1. zinc-blende MgSe [F-43m], +0.75% biaxial strain in the (111) plane: PBEsol+D3 softest optical mode frequency at q = 0 (negative if unstable) 284.4 cm⁻¹
2. ordered Cs$_2$Na$_{0.5}$Li$_{0.5}$BP$_2$ [Cm, monoclinic]: GW (G0W0 from HSE06) calculated minimum direct energy gap 3.462 eV, median energy of optical transitions 6.155 eV
3. Y$_2$Rh$_6$BC [Fm$\bar{3}$m, cubic]: DFT (r2SCAN) wavenumber shift per unit pressure of the highest-lying mode 5.1 cm-1/GPa, mode Grüneisen parameter of the highest-frequency phonon 1.67, minimum mode Grüneisen parameter for frequencies at or above 50 cm-1 0.9, volumetric elastic modulus 203 GPa
4. KCo$_2$CrCl$_8$ [R$\bar{3}$, rhombohedral]: r²SCAN+U+rVV10 mean combined spin moment of each Co atom and the polarization it induces 3 μB, mean combined spin moment of each Cr atom and the polarization it induces 3 μB
5. ThAl$_2$ [Fd$\bar{3}$m, cubic]: DFT (r2SCAN) Al–Al nearest-neighbor distance 2.84 Å, nearest-neighbour Th–Al distance 3.33 Å
6. VNi$_5$In [P4/mmm, tetragonal]: DFT (r2SCAN) spectral width of the hyperbolic regime 0.00 eV, average interband dielectric loss factor ε″ over the 800–2500 nm band 64
7. Mn$_2$NiPt$_9$ [P$\bar{3}$m1, trigonal]: PBEsol+DMFT largest long-lived d-shell local moment in the paramagnetic state 3.894 μB, largest unscreened (instantaneous) d-shell local moment 4.010 μB
8. Sr$_5$Sn$_4$ [C2/m, monoclinic]: DFT (r2SCAN) ε$_2$ at 3 eV excluding the intraband (Drude) term 12, ε$_2$ at 5 eV excluding the intraband (Drude) term 5.1
9. PdNi2Si2 [I4/mmm], at 2 GPa: DFT (r2SCAN) relative volume change -1.180 %
10. Sr$_3$Ga$_2$As$_4$ [C2/c, monoclinic]: hybrid DFT (HSE06) clamped-ion dielectric permittivity ε(∞) 8.89, RI 2.98, optical anisotropy Δn 0.207, sub-bandgap reflectance 0.248, optical polarizability 41.5 Å³ per formula unit
11. Y2Ir7 [R-3m]: DFT (r2SCAN) formation energy per atom -0.55 eV/atom
12. Hf$_2$SiSe [P6$_3$/mmc, hexagonal]: DFT (PBEsol) bulk modulus B 124 GPa
13. C$_4$H$_{12}$BrP [P6$_3$mc, hexagonal]: r²SCAN+rVV10 avg. Bader charge (C) -0.80 e, avg. Bader charge (H) 0.09 e, avg. Bader charge (P) 2.88 e, avg. Bader charge (Br) -0.79 e
14. Pmn2$_1$ WTe$_2$ (001) grown on P4/nmm PrOBr (001): r²SCAN+rVV10 minimum distance across the interface d$_{min}$ 3.66 Å, interface dipole Δ 0.0157 eV
15. CrTe$_2$ [Pnnm, orthorhombic]: hybrid DFT (HSE06) (remark: not the ground state) net magnetic moment μ 0.00 μB/atom [measured: CrTe2 (P-3m1): saturation moment per atom = 0.7 μB (magnetisation)]
16. CsCeZnS$_3$ [Cmcm, orthorhombic], Cs 3d5/2 core level: hybrid DFT (HSE06) binding energy with respect to the top of the valence band 719.55 eV